Q: What does MACE-MPA-0 (machine-learned potential) give for MnS in P63/mmc?
A: The volume is 16.9 Å³/atom.
Experiment gives MnS (F-43m) a volume of 21.95 Å³/atom (diffraction).

Q: What does DD-RSH-CAM give for H_i in ordered Mg0.5Hg0.5Se in P-4m2?
A: The transition level above valence band (+1/0) is 1.98 eV and the transition level below conduction band (+1/0) is 0.01 eV.

Q: What does r2SCAN give for Ta2Cr3Cu in P6_3/mmc?
A: The net magnetic moment is 0.04 μB/atom.

Task: estimate the r2SCAN result for TiNbRu4Al2 in Pmm2.
Answer: density of states within about 0.2 eV of the Fermi level 0.664 states/eV per atom

Task: estimate the r2SCAN result for amorphous Zr54Nb46 (remark: a learned potential made the glass; some cells are partly ordered; not converged).
Answer: thermopower at 300 K 4.4 μV/K

Q: What does r2SCAN give for L12 TiPd3 in Pm-3m?
A: The interband ε2 (0.5 eV) is 7.9, the interband ε2 (0.75 eV) is 17, the interband ε2 (1 eV) is 27, the interband ε2 (1.25 eV) is 37, the interband ε2 (1.5 eV) is 55 and the interband ε2 (2 eV) is 59.

Q: What does r2SCAN give for the (W_In + V_In) complex in c-indium sesquioxide (remark: the host may rearrange around W_In–v_In(+3))?
A: The transition level above valence band (+3/0) is 0.43 eV.

Q: What does r2SCAN give for Ti2Pd2Cu2GaAl in P-4m2?
A: The elastic constant (C11) is 255 GPa, the elastic constant (C12) is 74.7 GPa, the elastic constant (C13) is 154 GPa, the elastic constant (C33) is 174 GPa, the elastic constant (C44) is 90.5 GPa and the elastic constant (C66) is 11.5 GPa.

Task: estimate the r2SCAN+D4, from the Fermi surface result for PtAu4H in R-3m.
Answer: mean plasma frequency 7.21 eV

Q: What does r2SCAN+U+rVV10 give for NH4FeCl3 in P1?
A: The mean Bader charge (N) is -1.14 e, the mean Bader charge (H) is 0.49 e, the mean Bader charge (Fe) is 1.34 e and the mean Bader charge (Cl) is -0.73 e.

Q: What does HSE06 give for diffusion of interstitial Ge in β-silicon nitride in P6_3/m (charge state +2)?
A: The migration barrier (along [0 0 1]) is 0.01 eV.

Task: estimate the r2SCAN result for Au2ZnAl in C2/m.
Answer: mean Bader basin volume (Au) 22.3 Å³, mean Bader basin volume (Zn) 11.5 Å³ and mean Bader basin volume (Al) 7.1 Å³

Q: What does r2SCAN give for TbGa3 in Pm-3m?
A: The volume is 19.1 Å³/atom.
When it is measured, the volume is 19.67 Å³/atom (diffraction).

Q: What does r2SCAN+U give for Ba3VO6 in Cmc21?
A: The density is 4.69 g/cm³ and the energy above competing phases is 99 meV/atom.

Q: What does r2SCAN give for LiFeAlH6 in P63?
A: The density is 2.28 g/cm³, the energy above competing phases is -42 meV/atom and the cohesive energy is 2.88 eV/atom.

Q: What does vdW-DF-cx give for Sr2FeTaO6 in P4/mmm (+3% (001) biaxial strain, out-of-plane dimension fixed)?
A: The computed band gap is 0.00 eV.
Experiment gives Sr2FeTaO6 (alloy, Pnma) a band gap of 2.08 eV (nanostructure, diffuse reflectance).

Task: estimate the evGW@r2SCAN result for Hg2Al3GaSe4 in Cm (remark: doubtful: the cells may differ in a second way, such as a distortion that only some of them made, so their differences needn't come from the stated change).
Answer: computed band gap 2.27 eV

Q: What does r2SCAN give for the SbZr–amorphous SiO2 interface (remark: a learned potential made the glass)?
A: The effective work function is 4.146 eV, the work function of the parted electrode is 4.297 eV and the unrelaxed work of separation is 0.281 J/m².

Task: estimate the r2SCAN result for Ti4NiGe3 in I4/mcm.
Answer: mean Bader charge (Ti) 1.14 e, mean Bader charge (Ni) -0.29 e and mean Bader charge (Ge) -1.43 e

Q: What does rev-vdW-DF2 give for MnS6F2 in C2/m (AFM stacking of FM (110) layers)?
A: The net magnetic moment is 0.00 μB/atom.

Q: What does r2SCAN+rVV10 give for MoTe2(0001) [P6_3/mmc] with a TlErS2(0001) [R-3m] overlayer?
A: The work of separation is 0.191 J/m², the shortest distance across is 3.67 Å and the interface dipole is -0.0530 eV.

Task: estimate the PBEsol result for the (100) surface of SrIr2Si2 in P4/nmm (6.2 Å film).
Answer: work function 3.83 eV

Q: What does r2SCAN with HSE06 band edges give for V_Si in Mg2Si2AsP3 in C2 (growth conditions giving the lowest defect formation energy) (remark: further charges may be stable)?
A: The formation energy with Fermi level in mid gap is 2.63 eV.

Q: What does r2SCAN give for HfV2 in I4/mmm?
A: The density of states within about 0.2 eV of the Fermi level is 1.096 states/eV per atom, the mean Fermi velocity is 2.889 10⁵ m/s, the Drude plasma energy (mean over directions) is 4.308 eV, the Drude plasma energy (in the basal plane) is 4.583 eV, the Drude plasma energy (along c) is 3.695 eV and the resistivity times mean free path, ρλ (mean over directions) is 9.079 10⁻¹⁶ Ω m².

Task: estimate the r2SCAN result for RhBiSb in P2_1/c.
Answer: interband ε2 (0.5 eV) 23, interband ε2 (0.75 eV) 34, interband ε2 (1 eV) 31, interband ε2 (1.25 eV) 26, interband ε2 (1.5 eV) 24 and interband ε2 (2 eV) 26

Task: estimate the r2SCAN+rVV10 result for ZnS(110) [F-43m] with a CdF2(110) [Fm-3m] overlayer.
Answer: work of separation 1.18 J/m², shortest distance across 2.01 Å and interface dipole -0.998 eV

Task: estimate the r2SCAN+rVV10 result for C4H12N10O8 in P-1.
Answer: electrons per atom (filled shells, C 2p) 2.1, band centre from the valence band top (filled shells, C 2p) -6.11 eV, electrons per atom (filled shells, H 1s) 0.4, band centre from the valence band top (filled shells, H 1s) -7.57 eV, electrons per atom (filled shells, O 2p) 4.6 and band centre from the valence band top (filled shells, O 2p) -3.93 eV

Q: What does r2SCAN+rVV10 give for K4(Se2)(SeH)2 in C2/m?
A: The hole mass (along b) is 0.85 m_e, the hole mass (at 2° from a) is 2.8 m_e and the hole mass (at 2° from the normal to the ab plane) is 19 m_e.

Task: estimate the HSE06 result for Ba2V3(BF4)F18 in R3.
Answer: computed least direct gap 4.56 eV, density 1.67 g/cm³ and energy above competing phases 46 meV/atom

Task: estimate the r2SCAN result for Hf4N in Cmmm (in the unit cell of Ti4N).
Answer: density of states within about 0.2 eV of the Fermi level 0.432 states/eV per atom

Task: estimate the r2SCAN+rVV10 result for P-1 HfZrO4(001) [baddeleyite (001)] on Fm-3m HfO2(110), fit 2.
Answer: work of separation 2.05 J/m², shortest distance across 1.98 Å and interface dipole 1.01 eV

Task: estimate the a hydrogen-like model (on r2SCAN+rVV10's band mass) result for interstitial Al in CdGa4Sb4S in R3m (remark: a hydrogen-like estimate).
Answer: defect's donor level, below the conduction-band bottom 0.01 eV and defect's deepest level, from the nearer band edge 0.01 eV